DFT results

Crystal, Symmetry, Case, Theory, Result, experimental value
cubic Mg2Ge, -, -, r2SCAN meta-GGA, lattice parameter along the a axis 6.355 Å; volumetric mass density 3.137 g/cc; mean nearest-neighbour distance 2.752 Å, "a = 6.361 Å (CaF2 type, X-ray powder diffraction), density = 3.08 g/cm³ (antifluorite)"
MnFeZn2, I4/mmm, -, r2SCAN meta-GGA, magnetisation μ_0M 1.30 T; P(E_F) -51 %, -
Hf4Al3, P6/mmm, -, PET-OMat-S (machine-learned potential), cell volume per atom 19.2 Å³/atom, -
CsMo3S3, P63/m, -, r2SCAN meta-GGA, volumetric mass density 5.05 g/cc; ΔE vs. competing phases -64 meV atom⁻¹; atomisation energy per atom 4.75 eV atom⁻¹, -
Sr6Ta2O11, P1, -, r2SCAN meta-GGA, stiffness coefficient c45 1.9 GPa; stiffness coefficient c46 0.2 GPa; stiffness coefficient c56 -0.7 GPa, -
Ca2ZrSi4O12, P21/m, "(010) surface plane, outermost layer a half-occupied layer of CaZr, subsurface 2 O, from the bulk band edges", r2SCAN meta-GGA, surface electron affinity 0.52 eV, -
BaCuSF, P4/nmm, -, r2SCAN meta-GGA, stiffness coefficient c11 114 GPa; stiffness coefficient c12 35.8 GPa; stiffness coefficient c13 51.8 GPa; stiffness coefficient c33 95.2 GPa; stiffness coefficient c44 38.4 GPa; stiffness coefficient c66 21.1 GPa, -
VCo4Ga5, P4/mmm, -, r2SCAN meta-GGA, EFG V_zz (V) -0.58 ×10²¹ V/m²; η_Q(V) 0.00; magnitude of C_Q(V) 0.731 MHz; highest V NQR frequency 0.157 MHz, -
Sc2Hf2Sn2C, I4/mmm, -, r2SCAN meta-GGA, "plasma frequency ω_p 2.58 eV; square root of the mean-square Fermi velocity 2.76 ×10⁵ m/s; figure of merit ρ_0λ 21.4 ×10⁻¹⁶ Ω m²; ħω_p,min 2.36 eV; maximum plasma frequency 2.69 eV; ρ_0λ along the best axis 19.0 ×10⁻¹⁶ Ω m²", -
YAB (YAl3(BO3)4), R32, -, r2SCAN meta-GGA, EFG V_zz (Y) -4.74 ×10²¹ V/m²; η_Q(Y) 0.00; EFG V_zz (Al) -0.34 ×10²¹ V/m²; η_Q(Al) 0.55; magnitude of C_Q(Al) 1.20 MHz; highest Al NQR frequency 0.341 MHz, -
C3Sb4, P321, -, r2SCAN+rVV10, calculated E_gap 0.00 eV, -
PdB2O4, I-42d, "N substitutional on O, atomic position 16e: 0.07, 0.66, 0.25", r2SCAN with HSE06 band edges, "zero-phonon transition energy for hole capture by the q = -1 defect 2.30 eV; relaxation energy for hole capture in charge state -1 0.49 eV; mean energy of the phonons coupled to hole capture by a centre of charge -1 108 meV; lower bound on the Huang–Rhys factor S for hole capture in charge state -1 4.6; ΔE_b (classical, nonradiative hole capture, q = -1) 1.65 eV; emission maximum assuming radiative hole capture by a center of charge -1 1.81 eV", -
In0.3125Ga0.6875P/GaAs0.8125Sb0.1875 on GaAs(001), -, -, HSE06 + spin-orbit coupling, CBM of the second layer relative to the first layer -0.271 eV; VBM of the first layer relative to the second layer -0.700 eV; calculated E_g(first layer) 1.960 eV; calculated E_g(second layer) 0.989 eV, -
gamma-CoV2O6, -, -, r2SCAN+U, cell volume per atom 11.1 Å³/atom, volume = 11.04 Å³/atom (diffraction)
SrMgAl, P4/nmm, -, HSE06 hybrid DFT, bulk modulus 32 GPa, -
TiTaWAl, P4mm, -, r2SCAN+SOC, enthalpy of formation -0.25 eV atom⁻¹, -
Ba4In3Al, Pmm2, -, r2SCAN meta-GGA, cell volume per atom 40.6 Å³/atom, -
face-centered cubic Li, -, -, r2SCAN meta-GGA, real relative permittivity (n² − k²) at 633 nm -11; imaginary part of the dielectric constant at a wavelength of 633 nm 0.63, -
Pnma Ni2Si(101) on Pnma MgB4(100), -, -, r2SCAN+rVV10, shortest interfacial contact distance 1.97 Å, -
InRh4S8, F-43m, -, r2SCAN meta-GGA, mean Bader charge on indium atoms 1.29 e; mean Bader charge on rhodium atoms 0.63 e; mean Bader charge on sulfur atoms -0.48 e, -
black ZnP2, -, "Al substitutional on Zn (site 1 of 2), 1 out of 8", DFT-LDA, ΔE_sub 0.21 eV, -
Mn6AlSi, P4/mmm, -, r2SCAN meta-GGA, reflectivity at 450 nm 50 %; reflectivity at 550 nm 53 %; reflectivity at 633 nm 53 %; reflectivity at 650 nm 53 %, -
BaSrMgIn, F-43m, -, r2SCAN+SOC, density of states within about 0.4 eV of the Fermi energy 0.744 states/eV per atom, -
C15H16O2, P21, -, r2SCAN+rVV10 shifted to the HSE06 gap, static refractive index n(0) 1.68; high-frequency dielectric constant 2.81; refractive index at 589 nm 1.69; birefringence in the long-wavelength limit 0.038; refractive-index anisotropy at 589 nm 0.041; Abbe coefficient 60, -
AlCrO3, R-3, at 600 K, r2SCAN+U, frequency at 50% cumulative lattice thermal conductivity for 100 nm grains 168 cm-1; frequency at 90% cumulative lattice thermal conductivity for 100 nm grains 391 cm-1, -
Fe8Si, I4/mmm, -, r2SCAN meta-GGA, magnetic moment 2.29 μB/atom, -
YbFe2P2, I4/mmm, -, r2SCAN meta-GGA, "plasma frequency ω_p 3.05 eV; square root of the mean-square Fermi velocity 2.90 ×10⁵ m/s; figure of merit ρ_0λ 15.9 ×10⁻¹⁶ Ω m²; ħω_p,min 2.97 eV; maximum plasma frequency 3.21 eV; ρ_0λ along the best axis 14.6 ×10⁻¹⁶ Ω m²", -
BaAl2Si2, Pnma, "(101) surface, ending in Si over Al and Si", r2SCAN meta-GGA, work function φ 4.12 eV, -
LaTiPt2Ga, I-4m2, -, GGA-PBEsol, lowest zone-centre optic mode frequency (negative when imaginary) 84.94 cm-1; phonon-limited in-plane resistivity ρ_ab at 300 K 47.04 micro-ohm cm; phonon contribution to the c-axis resistivity at 300 K 211.8 micro-ohm cm; electron-phonon coupling strength λ 0.489; average distance an electron travels between collisions at 300 K 2.890 nm, -
BeCdGe2As4, I-4, "neutral Ge-on-As antisite, supercell size: 32 atoms, reference: pure elements", r2SCAN meta-GGA, E_form 1.06 eV, -
Mg2Te3O8, C2/c, -, r2SCAN meta-GGA, stiffness coefficient c44 29.9 GPa; stiffness coefficient c55 46.5 GPa; stiffness coefficient c66 24.1 GPa; stiffness coefficient c15 -2.3 GPa; stiffness coefficient c25 6.2 GPa; stiffness coefficient c35 -7.7 GPa, -
KC6O3NH2Cl2, P-1, "(010) surface plane, outermost layer O, subsurface H, from the bulk band edges", r2SCAN+rVV10, E_vac − E_VBM 5.50 eV, -